Simulation summary

Formula; Symmetry; Case; Method; Remark; Result; experimental value
Pb2O(CO3); P212121; -; r2SCAN; -; non-SOC r2SCAN band gap 3.88 eV; -
Sb2Se2Te; R3m; +2.4% shear strain between [11-20] and [0001]; r2SCAN+D3(BJ); -; calculated bandgap 0.52 eV; -
rock salt DySb; -; -; r2SCAN+rVV10; 4f levels left out; calculated fundamental gap including spin–orbit effects 0.00 eV; -
Sn5(PO4)6; R-3; -; r2SCAN; -; "shear modulus G 50.2 GPa; tensile modulus 122 GPa; Poisson's ratio ν 0.21; volumetric mass density 4.12 g/cm3; bulk modulus under hydrostatic loading 66.0 GPa; universal anisotropy index A^U 0.56"; -
Na4Ce2Br9; P-3c1; -; r2SCAN+U; -; "shortest Ce–Br distance 2.95 Å; shortest Na–Br distance 2.95 Å"; -
InSnTe; R-3m; -; r2SCAN+SOC; The undoped crystal's own electrons and holes change the coefficient by 10 μV/K or more up to 10¹⁸ per cm³ at 300 K, up to 10¹⁹ at 600 K and up to 10¹⁹ at 900 K, and the second set's often at heavier doping and lower temperature too. Those values, of which some even have their sign reversed, hang on the gap, and on giving electrons and holes the same relaxation time. r2SCAN usually makes a gap too narrow. HSE06 gives these bands a gap of 0.20 eV; "equilibrium electron-hole pair density of the undoped crystal at room temperature 2.9e+17 per cm³; equilibrium electron-hole pair density of the undoped crystal at 600 K 2e+18 per cm³; equilibrium electron-hole pair density of the undoped crystal at 900 K 7.4e+18 per cm³"; -
Cu2Cr3TiS8; R-3m; 300 K; r2SCAN; -; "frequency ω at which the normalized cumulative κ_L of 100 nm grains reaches 50% 67 1/cm; frequency ω at which the normalized cumulative κ_L of 100 nm grains reaches 90% 158 1/cm"; -
LaZn3Ge; Cmcm; -; r2SCAN; -; "ε_2 at 0.5 eV excluding the intraband (Drude) term 29; ε_2 at 0.75 eV excluding the intraband (Drude) term 33; ε_2 at 1 eV excluding the intraband (Drude) term 30; ε_2 at 1.25 eV excluding the intraband (Drude) term 26; ε_2 at 1.5 eV excluding the intraband (Drude) term 21; ε_2 at 2 eV excluding the intraband (Drude) term 21"; -
Nb2Cr3Mn; P6_3/mmc; -; r2SCAN; -; maximum ρλ over the transport axes 28.0 ×10⁻¹⁶ Ω m²; -
Mn3In2Cl8; R-3m; -; HSE06; -; calculated bandgap 3.83 eV; -
Mg2Cd3Te5; I-4m2; +0.8% uniaxial strain along [100]; r2SCAN; without LO-TO splitting; maximum zone-center phonon frequency (no LO-TO splitting) 276 1/cm; -
NaInGeS3; P2_1/m; -; HSE06; -; calculated bandgap 1.70 eV; -
Mg5Ga2; C2/c; -; r2SCAN; -; density of electronic states at ε_F 0.28 per eV per atom; -
Ca2Pd2Al3; C2/m; -; r2SCAN; -; "L* value 78; CIELAB a* 3; CIELAB yellow-blue coordinate b* 6; CIELAB chroma C* 6"; -
Nd5As2O10Cl; C2/m; -; r2SCAN; -; "EFG tensor eigenvalue V_zz for As -25.6 ×10²¹ V/m²; As quadrupolar asymmetry parameter η_Q 0.16; magnitude of C_Q(As) 192 MHz; highest pure quadrupole resonance frequency of arsenic 96.6 MHz; EFG tensor eigenvalue V_zz for Cl 3.88 ×10²¹ V/m²; Cl quadrupolar asymmetry parameter η_Q 0.87"; -
RbKV2Cl8; R-3; -; r2SCAN+U+rVV10; -; "number of electrons in occupied 3p states per Cl atom 5.5; occupied Cl 3p band center relative to the valence band maximum -2.79 eV"; -
Al2Se5; C2/m; -; r2SCAN+rVV10; -; "electron m* (∥ b) 0.15 mₑ; m_e* (16° from [001]) 0.52 mₑ; electron effective mass at 16° from the normal to the bc plane 1.6 mₑ"; -
Au3Ag2; C2/m; biaxially strained by +1.2% in the (001) plane; LDA; -; calculated bandgap 0.00 eV; -
WOF3; Cmcm; biaxially strained by +0.8% in the (100) plane; MGGAC; -; density of states within about 0.2 eV of the Fermi energy 0.717 states/eV per atom; -
CdVBr4; C2/m; -; HSE06; -; calculated bandgap 3.13 eV; -
Tl5BiSe4; C2/m; -; r2SCAN shifted to the HSE06 gap+SOC; -; "principal refractive index at 589 nm (18° from a) 4.18; refractive index (589 nm, 43° from c) 4.51; refractive index along the b axis at 589 nm 4.61"; -
RbCdMnCl5; C2/c; -; r2SCAN+U+rVV10 shifted to the HSE06 gap; -; "principal refractive index at 589 nm (11° from a) 1.72; refractive index along the b axis at 589 nm 1.74; refractive index (589 nm, 10° from c) 1.75"; -
HgCd3Te4; I-42m; -; r2SCAN+rVV10 and r2SCAN; -; "longitudinal e_max 0.11 C m⁻²; effective d_33 along the optimum direction 2.7 pC/N; maximum shear piezoelectric coefficient d 4.7 pC/N; hydrostatic d coefficient magnitude 0.0 pC/N; largest longitudinal piezoelectric voltage constant 23.6 mV m/N; largest electromechanical coupling k_t² 0.1 %"; -
RuNiCu; P3m1; -; r2SCAN; -; "volumetric mass density 10.27 g/cm3; mean nearest-neighbor separation 2.507 Å; cell parameter a 2.588 Å; cell length c 6.223 Å; average distance from the Ru site to its 12 nearest neighbors 2.585 Å"; -
Pd2B; Pnnm; -; r2SCAN; -; average volume per atom 12.7 Å³/atom; volume 12.47 Å³/atom (diffraction)
TaCu5Al4; P4/mmm; -; PET-OMat-S (machine-learned potential); -; "elastic tensor component C44 84.83 GPa; Poisson's ratio (Voigt–Reuss–Hill average) 0.358; longitudinal sound velocity v_l (polycrystalline) 5.041 km/s; shear sound speed (polycrystalline) 2.371 km/s; θ_D^el 333.8 K"; -
CoNi4; I4/m; transition: Curie; r2SCAN; -; "magnetic energy difference E_disordered − E_ordered 411 meV per spin; local magnetic moment size in the magnetically disordered state relative to the ordered state 103 %; P(spin-disordered) − P(spin-ordered) 0.6 GPa"; -
Ba2Cu4Te4O11Cl4; P-1; -; r2SCAN; -; volumetric mass density 5.07 g/cm3; -
Nb(O2)F5; Imm2; -; HSE06; -; calculated minimum vertical gap between the valence and conduction bands 4.30 eV; -
Hf2AgGa3; Cm; -; r2SCAN; -; density of states at the Fermi energy including spin-orbit interaction 0.35 per eV per atom; -
CaPt3O6; Immm; -; r2SCAN; -; magnetic moment 0.00 μB per atom; -
amorphous Zr16.2Hf10Y6.5Ti1.7O65.6; -; -; r2SCAN with HSE06's shift; a learned potential made the glass; "calculated optical gap E_opt from Tauc extrapolation 4.848 eV; refractive index (633 nm) 2.144"; -